* iron(II) bromide, sheet, two layers, turned 180°, Br over a deeper Br: rev-vdW-DF2 mean density of states in a window of roughly ±0.2 eV centred on E_F 0.939 states/eV per atom, electron spin polarization in an energy window around E_F -100 %, maximum local spin moment 3.452 Bohr magnetons
* Cu3Au-type Pt3Sn: r²SCAN mean density of states in a window of roughly ±0.2 eV centred on E_F 0.278 states/eV per atom, ⟨v_F⟩ 3.259 10⁵ m/s, ħω_p (directional average) 2.358 eV, ⟨ρλ⟩ (orientational average) 31.58 10⁻¹⁶ Ω m²
* ε-hafnium dihydride: GGA-PBE mean density of states in a window of roughly ±0.2 eV centred on E_F 0.167 states/eV per atom, ⟨v_F⟩ 5.044 10⁵ m/s
* CsCl-type cobalt aluminide, +2.25% biaxial strain in the (111) plane, other dimensions held: GGA-PBEsol mean density of states in a window of roughly ±0.2 eV centred on E_F 0.462 states/eV per atom, ⟨v_F⟩ 3.030 10⁵ m/s, ħω_p (directional average) 3.975 eV, bare in-plane plasma frequency ω_p,ab 3.962 eV, ω_p ∥ c 4.000 eV, ⟨ρλ⟩ (orientational average) 16.98 10⁻¹⁶ Ω m²
* full-Heusler TiNi2Sn, at 8 GPa: GGA-PBEsol mean density of states in a window of roughly ±0.2 eV centred on E_F 0.621 states/eV per atom, ⟨v_F⟩ 3.187 10⁵ m/s, polycrystalline shear modulus in the Voigt-Reuss-Hill approximation 50.25 GPa, Young's modulus (Voigt–Reuss–Hill average) 139.6 GPa, elastic tensor component C11 235.2 GPa, elastic tensor component C12 197.9 GPa
* α-scandium, at 6 GPa: GGA-PBEsol mean density of states in a window of roughly ±0.2 eV centred on E_F 1.739 states/eV per atom, ⟨v_F⟩ 2.742 10⁵ m/s, polycrystalline shear modulus in the Voigt-Reuss-Hill approximation 39.89 GPa, Young's modulus (Voigt–Reuss–Hill average) 102.0 GPa, elastic tensor component C11 134.4 GPa, elastic tensor component C12 54.60 GPa; vs lab value: Sc (P63/mmc) at ambient pressure: Young's modulus 75.2 GPa (298 K), C12 44.8 GPa (single crystal, 300 K); Sc (hexagonal, P63/mmc) at ambient pressure: shear modulus 29.1 GPa; Sc (α, hcp, P63/mmc) at ambient pressure: C11 99.3 GPa (300 K)
* CsCl-type LaCd [Pm-3m]: r²SCAN mean density of states in a window of roughly ±0.2 eV centred on E_F 1.325 states/eV per atom, ⟨v_F⟩ 2.962 10⁵ m/s
* Re3Os [Pm-3n, No. 223]: r²SCAN mean density of states in a window of roughly ±0.2 eV centred on E_F 0.777 states/eV per atom
* TaTiWC3 [I4mm, No. 107]: GGA-PBEsol mean density of states in a window of roughly ±0.2 eV centred on E_F 0.306 states/eV per atom, polycrystalline shear modulus in the Voigt-Reuss-Hill approximation 217.1 GPa, Young's modulus (Voigt–Reuss–Hill average) 534.5 GPa, elastic tensor component C11 627.2 GPa, elastic tensor component C12 267.9 GPa, elastic tensor component C13 123.5 GPa
* lanthanum trialuminide [P6_3/mmc, No. 194]: GGA-PBEsol (remark: doubtful) mean density of states in a window of roughly ±0.2 eV centred on E_F 0.537 states/eV per atom
* Ca3NGe [Pm-3m, No. 221]: GGA-PBEsol mean density of states in a window of roughly ±0.2 eV centred on E_F 0.746 states/eV per atom, polycrystalline shear modulus in the Voigt-Reuss-Hill approximation 40.61 GPa, Young's modulus (Voigt–Reuss–Hill average) 99.37 GPa, elastic tensor component C11 108.1 GPa, elastic tensor component C12 35.80 GPa, elastic tensor component C44 43.89 GPa
* HfZr2N3 [Immm, No. 71], (010) slab, 6.8 Å film: GGA-PBEsol mean density of states in a window of roughly ±0.2 eV centred on E_F 0.322 states/eV per atom
* zirconium diboride [P6/mmm, No. 191], on the lattice of TaB2: r²SCAN mean density of states in a window of roughly ±0.2 eV centred on E_F 0.096 states/eV per atom, ħω_p (directional average) 4.755 eV, bare in-plane plasma frequency ω_p,ab 4.877 eV, ω_p ∥ c 4.502 eV, ⟨ρλ⟩ (orientational average) 21.83 10⁻¹⁶ Ω m², resistivity–mean free path product in the basal plane 20.46 10⁻¹⁶ Ω m²
* CaSn [Cmcm, No. 63]: GGA-PBEsol mean density of states in a window of roughly ±0.2 eV centred on E_F 0.507 states/eV per atom, ħω_p (directional average) 3.101 eV, ⟨ρλ⟩ (orientational average) 25.31 10⁻¹⁶ Ω m²
* TiMoC [P3m1, No. 156]: WC mean density of states in a window of roughly ±0.2 eV centred on E_F 0.638 states/eV per atom, ⟨v_F⟩ 2.062 10⁵ m/s
* titanium diselenide, sheet, two layers, parallel, Se over Ti: rev-vdW-DF2 mean density of states in a window of roughly ±0.2 eV centred on E_F 0.313 states/eV per atom
* β-lithium aluminide: PBE+D4 mean density of states in a window of roughly ±0.2 eV centred on E_F 0.174 states/eV per atom, ⟨v_F⟩ 5.494 10⁵ m/s
* RuCoNiAl3 [P4mm, No. 99]: r²SCAN mean density of states in a window of roughly ±0.2 eV centred on E_F 0.350 states/eV per atom, polycrystalline shear modulus in the Voigt-Reuss-Hill approximation 121.4 GPa, Young's modulus (Voigt–Reuss–Hill average) 301.4 GPa, elastic tensor component C11 319.3 GPa, elastic tensor component C12 130.8 GPa, elastic tensor component C13 123.9 GPa
* Ta2Co [I4/mcm, No. 140], on the lattice of Ta2Si: GGA-PBEsol mean density of states in a window of roughly ±0.2 eV centred on E_F 0.907 states/eV per atom
* diyttrium carbide [R-3m, No. 166], at 6 GPa: r²SCAN mean density of states in a window of roughly ±0.2 eV centred on E_F 0.765 states/eV per atom, ⟨v_F⟩ 2.375 10⁵ m/s, ħω_p (directional average) 2.494 eV, bare in-plane plasma frequency ω_p,ab 2.780 eV, ω_p ∥ c 1.788 eV, ⟨ρλ⟩ (orientational average) 19.74 10⁻¹⁶ Ω m²
* HgInO2 [P6_3/mmc, No. 194]: GGA-PBE mean density of states in a window of roughly ±0.2 eV centred on E_F 0.374 states/eV per atom
* YGa2 [P6/mmm, No. 191]: GGA-PBE mean density of states in a window of roughly ±0.2 eV centred on E_F 0.416 states/eV per atom, ⟨v_F⟩ 6.367 10⁵ m/s
* Sb3AlP4 [P-4m2, No. 115], on the lattice of In3AlP4: GGA-PBEsol mean density of states in a window of roughly ±0.2 eV centred on E_F 0.440 states/eV per atom
* silver [Fm-3m, No. 225], +1.5% biaxial strain in the (001) plane, other dimensions held: SCC-DFTB (tight binding) mean density of states in a window of roughly ±0.2 eV centred on E_F 0.346 states/eV per atom, ⟨v_F⟩ 11.50 10⁵ m/s, elastic strain energy 5.286 meV per atom, avg. in-plane stress (+ = tension) 2.905 GPa